According to r2SCAN, LiNb₂O₅ in Cmcm has a Nb quadrupolar coupling constant C_Q (absolute value) of 39.2 MHz and a Nb NQR frequency ν_NQR (highest line) of 6.19 MHz. According to r2SCAN, LaMgP₂Pd₂ in P3̄m1 has an interband ε_2 at 0.5 eV of 38, an interband ε_2 at 0.75 eV of 26, an interband ε_2 at 1 eV of 21, an interband ε_2 at 1.25 eV of 14, an interband ε_2 at 1.5 eV of 10 and an interband ε_2 at 2 eV of 7.2. At the r2SCAN level, AsNi₃ in Cmcm shows a real relative permittivity (n² − k²) at 633 nm of -6.0 and an optical dielectric constant (imaginary part, 633 nm) of 19. According to G0W0 with spin-orbit coupling, SbBrCl3 in P1 has a theoretical band gap of 2.9 eV. According to r2SCAN, ordered BeSn₀.₅Si₀.₅P₂ (100) in I4̄ (7.8-Å-thick slab) has a surface energy σ of 1.3 J/m2. According to PET-OMat-S (machine-learned potential), ordered Ba₀.₅Ca₀.₅Au in P4/mmm has a frequency of the lowest Γ-point optical mode (negative values denote imaginary frequencies) of 49.11 cm^-1. According to r2SCAN+U, BaMnO₇P₂ (011) in P2₁/c (Ba-terminated, with O, Mn and O beneath) has a magnetization integrated within the sphere around each topmost Mn atom of 3.96 μB. At the r2SCAN level, O₂PdRh delafossite shows a highest phonon energy ħω_max of 85 meV. According to vdW-DF3-opt1, Mo₄N₂PSn in P6̄m2 has an atomic volume of 14 Å^3/atom. At the r2SCAN level, BaNi₂Si₂ in P4/nmm shows an absorption cross section per unit volume of a small sphere in water from 400 to 700 nm of 25 μm²/μm³ and an absorption cross section per unit volume of a small sphere in water from 700 to 1350 nm of 7.6 μm²/μm³. At the r2SCAN level, Nb2Se3 in P21/m shows a stiffness coefficient c44 of 52.9 GPa, a stiffness coefficient c55 of 51.4 GPa, a stiffness coefficient c66 of 35.4 GPa, a stiffness coefficient c15 of 15.0 GPa, a stiffness coefficient c25 of 8.3 GPa and a stiffness coefficient c35 of 18.6 GPa. According to HSE06, AsBeK in P6̄m2 has a heat of formation of -0.5 eV/atom. According to r2SCAN, Vac(Cu)⁰ in Cu₄S₄Ti in I4̄2m (4e (0, 0, 0.26), Cu-rich environment) has a defect formation enthalpy ΔH_f of 0.7 eV. According to r2SCAN, Sr3Cu2Zn2As4 in P-3m1 (-1.2% biaxial strain in the (0001) plane) has an atomic volume of 22 Å^3/atom. At the r2SCAN+rVV10 level, Pm-3m AuZn(110) on Cmc21 Zn2PN3(100) (remark: this method failed a lab check: work of separation) shows a work of separation W_sep of 1.82 J/m2. At the PET-OMat-S (machine-learned potential) level, Ag₂CuSn in P4/mmm shows a C44 of 20.77 GPa, a Poisson's ratio (Voigt–Reuss–Hill average) of 0.396, a longitudinal acoustic velocity (polycrystalline average) of 3.360 km/s, a polycrystalline transverse sound velocity of 1.392 km/s and a Debye characteristic temperature from elastic data of 179.4 K. At the r2SCAN+U level, MoO₃Y in Pnma shows a net magnetic moment per magnetic atom with unconstrained spin directions of 0.00 μB. At the r2SCAN with HSE06 band edges level, the V₃Si/Si(100) metal-semiconductor junction, with interfacial Er (remark: this method failed its lab check; 4f levels left out) shows an n-type SBH of 0.32 eV and a p-type SBH of 0.80 eV. At the r2SCAN level, MgRh3Si7 in R-3c shows a perceptual lightness L* of 74, a CIELAB a* of 2, a color parameter b* of -3 and a chroma in the CIE L*a*b* colour space of 4. At the r2SCAN level, Mn2IrGe in P4/mmm shows a Bader partial charge averaged over Mn sites of 0.71 e, a Bader partial charge averaged over Ir sites of -1.25 e and a Bader partial charge averaged over Ge sites of -0.17 e. According to r2SCAN, Ni₂Sb₂ScY in Pm has a bulk elastic modulus of 104 GPa. At the r2SCAN level, Li4Sm3HoSe8 in R-3m shows a CBM effective mass of 0.52 m_e. According to r2SCAN, HfMoTa₂ in Immm has a Fermi-level density of states of 0.94 per eV per atom. At the r2SCAN level, Cu₂MnZn in Fm3̄m shows a net spin moment of 1.0 μB/atom. At the HSE06 level, Hg2SnSe4 in I-4 shows a theoretical band gap of 1.0 eV. At the r2SCAN+rVV10 level, C₁₉H₁₂ClN₃O in P1̄ shows an electron effective mass at 2° from the a axis of 2.5 m_e, a m_e* at 8° from [111] of 18 m_e and a m_e* at 8° from [011̄] of 38 m_e. According to r2SCAN+U, CrSnO2 in P63/mmc (remark: metallic, and in good metals electrons carry most of the heat) has a B/G ratio of 2.26, a longitudinal speed of sound of 6.12 km/s, a shear-wave speed c_s of 3.23 km/s, a mean sound velocity v_m of 3.61 km/s, a Θ_D of 454 K and a theoretical minimum κ_L of 1.2 W m-1 K-1. At the r2SCAN level, Ni3In in P63/mmc shows a heat of formation of -0.1 eV/atom. As measured, it has a formation enthalpy of -46.93 kJ/mol, or -0.1216 eV/atom (298.15 K, experimental value quoted from Schmid). At the r2SCAN level, Ce₄GaS₉Sb in Aea2 shows a heat of formation of -1.8 eV/atom. According to PBEsol, CdO₆Ta₂ in C2/m has a static ε_r of 15. According to PBEsol, GaMgSc₂ in Fm3̄m has a resistivity ρ at 300 K of 28 μΩ-cm. At the r2SCAN+rVV10 level, Br₅PbSnTl in C2/c shows a Bader partial charge averaged over Tl sites of 0.72 e, a Bader partial charge averaged over Pb sites of 1.20 e, a Bader partial charge averaged over Sn sites of 1.16 e and a Bader partial charge averaged over Br sites of -0.62 e.